* orthorhombic ScRuB4 (Cmmm): r²SCAN colour CIELAB (L*) 74, colour CIELAB (a*) 1, colour CIELAB (b*) -2, colour CIELAB (C*) 2
* Mn2Ga5 (P4/mbm): r²SCAN volume 14.8 Å³/atom; vs measured: volume 15.19 Å³/atom (293 K, diffraction)
* tetragonal PdTeI (P42/mmc): PBEsol + spin-orbit coupling plasma energy (a) 1.3 eV, plasma energy (c) 6.3 eV
* Tl2Ag2HgZn3As4Se12 (P1), (011) surface: r²SCAN (remark: may be polar) surface energy 0.33 J/m2
* orthorhombic Ca3B2N4 (Pnnm), V(Ca) center, site 2a at 0 0 0: r2SCAN with HSE06 band edges (remark: further charges may be stable) emission width at 300 K (electron capture at charge -1) 0.56 eV
* triclinic TaAsP (P-1): PBEsol highest zone-centre vibration of the computed cell 379.0 cm⁻¹
* trigonal BaMnRuO6 (P312): r2SCAN+U effective density of valence states at 300 K 3.5e+19 per cm³, distance to the next valence band of its spin 0.51 eV, distance to the valence top of the other spin 0.65 eV
* MgHg3Se4 (P-43m), electrons: r2SCAN + spin-orbit coupling (remark: The undoped crystal's own electrons and holes change the coefficient by 10 μV/K or more up to 10¹⁸ per cm³ at 600 K and up to 10¹⁹ at 900 K, and the second set's often at heavier doping and lower temperature too. Those values hang on the gap, and on giving electrons and holes the same relaxation time. r2SCAN usually makes a gap too narrow. HSE06 gives these bands a gap of 0.65 eV) highest power factor over relaxation time (with a coefficient of at least 100 microvolt per K, 900 K) 4.2 ×10¹⁰ W/(m K² s)